Computed values

Q: What does PBEsol+DMFT at 600 K with a fixed double counting, paramagnetic give for delta-vanadium nitride (double counting: fixed, kelvin: 600)?
A: The DMFT gap in the paramagnetic phase is 0.0 eV, the correlation-induced mass enhancement calculated with DMFT is 1.6, the DMFT Sommerfeld coefficient Cel/T per formula unit is 6.6 mJ/(mol K²), the largest dynamically screened local magnetic moment along a single axis in the paramagnetic phase (DMFT) is 0.5 μ_B and the largest equal-time local moment ⟨m_z²⟩^(1/2) from dynamical mean-field theory (DMFT) is 1.81 μ_B.
Experiment gives VN (B1, Fm-3m) a Sommerfeld coefficient of 8.6 mJ/(mol K²) (low-temperature specific heat). Experiment gives VN (NaCl type, Fm-3m) a band gap of 0 eV (a metal, no gap).

Q: What does PBEsol give for lithium (Li) (Fm-3m, cubic)?
A: The linear CTE α_avg (300 K) is 37.34 ppm/°C, the Grüneisen parameter at 300 K is 0.827, the isobaric heat capacity at 300 K is 23.49 J/(mol K) and the entropy at 298.15 K is 26.23 J/(mol K).
In the lab, Li (Im-3m) shows a linear thermal expansion coefficient of 46 10⁻⁶/K (298 K, CRC Handbook value), a Grüneisen parameter of 0.93 (thermal expansion) and a heat capacity of 25 J/(mol K) (293 K). In the lab, Li (Na type (bcc), Im-3m) shows a standard entropy of 29.1 J/(mol K) (298 K).

Task: estimate the PET-OMAD-S (machine-learned potential) result for Al4P3N (P-43m, cubic).
Answer: linear CTE α_avg (300 K) 2.817 ppm/°C, Grüneisen parameter at 300 K 0.454, isobaric heat capacity at 300 K 158.88 J/(mol K) and entropy at 298.15 K 152.00 J/(mol K)

Q: What does PET-OMAD-S (machine-learned potential) give for rock-salt ZrC (Fm-3m)?
A: The linear CTE α_avg (300 K) is 4.318 ppm/°C, the Grüneisen parameter at 300 K is 1.198, the isobaric heat capacity at 300 K is 38.22 J/(mol K) and the entropy at 298.15 K is 34.80 J/(mol K).
In the lab, it shows a linear thermal expansion coefficient of 6.6 10⁻⁶/K (NaCl type, 283 to 773 K), a heat capacity of 38 J/(mol K) and a standard entropy of 7.96 cal/(mol K) (single crystal, 298.15 K).

Q: What does PBEsol give for alpha-tungsten monoboride (WB) (I41/amd, tetragonal)?
A: The lowest optical phonon frequency at Γ (imaginary shown as negative) is 124.8 cm⁻¹, the linear CTE α_avg (300 K) is 5.443 ppm/°C, the Grüneisen parameter at 300 K is 1.932, the isobaric heat capacity at 300 K is 38.26 J/(mol K) and the entropy at 298.15 K is 41.26 J/(mol K).
When it is measured, the linear thermal expansion coefficient is 6.9 10⁻⁶/K (293 to 2478 K, approximate), the heat capacity is 33.52 J/(mol K) (298.16 K) and the standard entropy is 33.1 J/(mol K) (tetragonal, 298 K).

Q: What does PBEsol, harmonic, at constant volume give for PdPtBi4 (P4/mmm, tetragonal)?
A: The PBEsol harmonic phonon heat capacity CV at 298 K is 147.0 J/(mol K).

Task: estimate the PBEsol result for LaSn2Pb (P4/mmm).
Answer: linear CTE α_avg (300 K) 17.34 ppm/°C, Grüneisen parameter at 300 K 2.052, isobaric heat capacity at 300 K 103.16 J/(mol K) and entropy at 298.15 K 200.12 J/(mol K)

Q: What does PBEsol give for HgCdSeTe (Pmm2, orthorhombic)?
A: The lowest optical phonon frequency at Γ (imaginary shown as negative) is 24.51 cm⁻¹, the Grüneisen parameter at 300 K is 0.433, the isobaric heat capacity at 300 K is 97.40 J/(mol K) and the entropy at 298.15 K is 194.96 J/(mol K).

Task: estimate the PBEsol result for NaSnN (P63mc, hexagonal).
Answer: lowest optical phonon frequency at Γ (imaginary shown as negative) 36.50 cm⁻¹, linear CTE α_avg (300 K) 14.67 ppm/°C, in-plane (⊥ c) coefficient of linear thermal expansion at 300 K 11.31 ppm/°C, αc at 300 K 21.40 ppm/°C, Grüneisen parameter at 300 K 1.156 and isobaric heat capacity at 300 K 65.79 J/(mol K)

Task: estimate the PBEsol, harmonic result for LiBeBr3 (C2/m).
Answer: upper bound over lower bound of the lowest phononic bandgap from DFT-PBEsol (taken as 1 without a gap) 1.15, E_ZPE from PBEsol phonons 36.4 meV atom⁻¹ and phonon entropy at 298 K calculated with the PBEsol functional 177.5 J/(mol K)

Q: What does r²SCAN+rVV10, harmonic give for PrPdSb2 (P4/nmm, tetragonal)?
A: The vibrational entropy S_vib at 298 K (r2SCAN) is 176.8 J/(mol K), the r2SCAN frequency of the softest cell-doubling mode (imaginary shown as negative) is 27 cm⁻¹, the highest zone-centre mode frequency from r²SCAN, neglecting LO–TO splitting is 175 cm⁻¹, the average phonon frequency ⟨ω⟩ calculated with r2SCAN is 105 cm⁻¹, the phonon zero-point energy computed with the r2SCAN functional is 19.6 meV atom⁻¹ and the ω_upper/ω_lower of the lowest phonon gap (r2SCAN, 1 if none) is 1.

Q: What does PBEsol give for CdHgTe2 (P3m1, trigonal)?
A: The lowest optical phonon frequency at Γ (imaginary shown as negative) is 21.48 cm⁻¹, the in-plane (⊥ c) coefficient of linear thermal expansion at 300 K is 4.401 ppm/°C, the αc at 300 K is 5.711 ppm/°C, the Grüneisen parameter at 300 K is 0.509, the isobaric heat capacity at 300 K is 97.92 J/(mol K) and the entropy at 298.15 K is 202.68 J/(mol K).

Q: What does PBE give for zinc-blende BeSe (F-43m)?
A: The linear CTE α_avg (300 K) is 7.402 ppm/°C, the Grüneisen parameter at 300 K is 0.884, the isobaric heat capacity at 300 K is 40.02 J/(mol K) and the entropy at 298.15 K is 43.68 J/(mol K).

Task: estimate the PET-OMAD-S (machine-learned potential) result for rock-salt sodium hydride (NaH) (remark: doubtful).
Answer: linear CTE α_avg (300 K) 45.25 ppm/°C, Grüneisen parameter at 300 K 1.428, isobaric heat capacity at 300 K 36.64 J/(mol K) and entropy at 298.15 K 39.32 J/(mol K)
Experiment gives it a linear thermal expansion coefficient of 64 10⁻⁶/K (295 K, quoted from Handbook of Physical Quantities), a heat capacity of 36.39 J/(mol K) (298 K) and a standard entropy of 40 J/(mol K) (cubic, 298 K).

Task: estimate the PBE result for AlB2-type TiB2 (P6/mmm).
Answer: linear CTE α_avg (300 K) 4.956 ppm/°C, Grüneisen parameter at 300 K 1.310, isobaric heat capacity at 300 K 44.55 J/(mol K) and entropy at 298.15 K 27.969 J/(mol K)
In experiments on it, the linear thermal expansion coefficient is 7.5 10⁻⁶/K (approximate mean value), the heat capacity is 10.57 cal/(mol K) (293 K) and the standard entropy is 28.5 J/(mol K) (298.15 K).

Task: estimate the a learned potential, quasi-harmonic to first order, at constant pressure, on a structure that the potential relaxed and DFT didn't result for W5GaSi2 (I4/mcm).
Answer: Cp at 300 K (MLIP) 184.8 J/(mol K)